{"formula": "α-CaF2(111) with a cubic HfN(100) overlayer", "xc": "r²SCAN+rVV10", "minimum interfacial distance [Å]": 2.28, "interface dipole potential [eV]": 0.77}
{"formula": "CrB-type NbB", "sg": "Cmcm", "case": "+0.8% biaxial strain in the (001) plane", "xc": "r²SCAN+D3(BJ)", "cell volume per atom [Å3/atom]": 11, "expt.": "unstrained NbB (Cmcm): volume 11.39 Å³/atom (diffraction)"}
{"formula": "Ti4W", "sg": "R-3m, #166", "xc": "PET-OMat-S (machine-learned potential)", "cell volume per atom [Å3/atom]": 17}
{"formula": "YAg2Sn2", "sg": "I4/mmm", "xc": "r2SCAN", "second-order elastic constant C11 [GPa]": 95.8, "second-order elastic constant C12 [GPa]": 65.4, "second-order elastic constant C13 [GPa]": 61.1, "second-order elastic constant C33 [GPa]": 118, "second-order elastic constant C44 [GPa]": 28.5, "second-order elastic constant C66 [GPa]": 26.4}
{"formula": "Os(0001)/MgWO4(010)", "xc": "r²SCAN+rVV10 with HSE06 band edges", "n-type Schottky barrier height [eV]": 0.753}
{"formula": "Cs2NaAlAs2", "sg": "Ibam, #72", "xc": "r²SCAN+rVV10", "cell volume per atom [Å3/atom]": 30}
{"formula": "tetragonal ZnGeP2(110)/rhombohedral RbDyO2(10-14) stack", "xc": "r²SCAN+rVV10 with HSE06 band edges", "remark": "4f levels left out", "ΔEv (ZnGeP2 relative to RbDyO2) [eV]": 1.52, "ΔEc (ZnGeP2 relative to RbDyO2) [eV]": -1.65}
{"formula": "Ga4SnBi", "sg": "F-43m, #216", "xc": "r2SCAN", "ΔHf [eV per atom]": 0.2}
{"formula": "Gd2Tl", "sg": "P63/mmc", "case": "(0001) surface, ending in half a plane of Gd over GdTl", "xc": "r2SCAN", "γ_surf [J m-2]": 1.0}
{"formula": "LaY5In3", "sg": "P6_3/mcm, #193", "xc": "r2SCAN", "logarithmic volume derivative of the magnetic moment": 0.34, "bulk modulus B [GPa]": 52.7}
{"formula": "PdAuIn", "sg": "Imma", "case": "on the lattice of NiAuIn", "xc": "PET-OMat-S (machine-learned potential)", "remark": "without LO-TO splitting", "maximum zone-center phonon frequency (no LO-TO splitting) [cm⁻¹]": 278}
{"formula": "WC-type NbN", "sg": "P-6m2", "case": "Pt substituting for Nb, 1 in 18", "xc": "HSE06", "density of electronic states g(E) within roughly 0.4 eV on either side of the Fermi level [states/eV per atom]": 0.087}
{"formula": "CsSb2S4", "sg": "P-1", "case": "holes", "xc": "r²SCAN + SOC", "maximum PF/τ at 600 K [×10¹⁰ W/(m K² s)]": 14, "maximum PF/τ at 900 K [×10¹⁰ W/(m K² s)]": 18}
{"formula": "Pr3Rh2Tl3", "sg": "P-62m, #189", "xc": "r2SCAN", "remark": "4f moments left out", "net magnetic moment μ [Bohr magnetons per atom]": 0.0}
{"formula": "Ti4Sb2AsP", "sg": "P-3m1", "xc": "r2SCAN", "plasma frequency [eV]": 2.01, "r.m.s. Fermi speed [×10⁵ m/s]": 2.74, "ρλ [×10⁻¹⁶ Ω m²]": 37.0, "ωp,min [eV]": 1.58, "highest plasma frequency ωp in any direction [eV]": 2.19, "ρλ product along the best axis [×10⁻¹⁶ Ω m²]": 31.7}
{"formula": "Na2CuH3", "sg": "Cmce, #64", "case": "Li interstitial (Li_i), atomic chemical potentials pinned by the products of host decomposition", "xc": "r²SCAN with HSE06 band edges", "remark": "further charges may be stable", "formation energy ΔEf with the Fermi level at the center of the bandgap [eV]": 1.25}